crystal & symmetry & case & experimental value & theory & standard entropy at 298.15 K [J/(mol K)] \\
\hline
Li1 Mg1 & P-6m2, #187 & - & - & PET-OMAD-S (machine-learned potential) & 56.30 \\
shandite Ni3Pb2S2 & - & - & - & PET-OMAD-S (machine-learned potential) & 271.46 \\
Al1 Na1 Si1 & P4/nmm, #129 & - & - & DFT-PBEsol & 84.48 \\
Li3Al2 & R-3m & - & - & DFT-PBEsol & 112.15 \\
Al1 H1 Si1 Sr1 & P3m1, #156 & - & - & PET-OMAD-S (machine-learned potential) & 91.00 \\
AlCl3 & R-3c & - & AlCl3 (monoclinic, C2/m): standard entropy 109.3 J/(mol K) (298 K) & DFT-PBEsol & 111.32 \\
layered LiCoO2 & R-3m, #166 & - & standard entropy 52.44 J/(mol K) (298.15 K, adiabatic calorimetry) & DFT-PBEsol & 52.68 \\
AlB2-type VB2 & P6/mmm, #191 & at p = 15 GPa & VB2 (P6/mmm) at ambient pressure: standard entropy 30.12 J/(mol K) (298.15 K) & DFT-PBE & 28.785 \\
SrCd2As2 & P-3m1 & - & - & DFT-PBEsol & 208.00 \\
As2 B1 Ga1 & R3m, #160 & - & - & PET-OMAD-S (machine-learned potential) & 101.64 \\
Mg3 Sb2 & P-3m1, #164 & - & standard entropy 136.6 J/(mol K) (hexagonal, 298 K) & DFT-PBEsol & 185.55 \\
Ca1 Ga1 Ge1 H1 & P3m1, #156 & - & - & DFT-PBEsol & 107.52 \\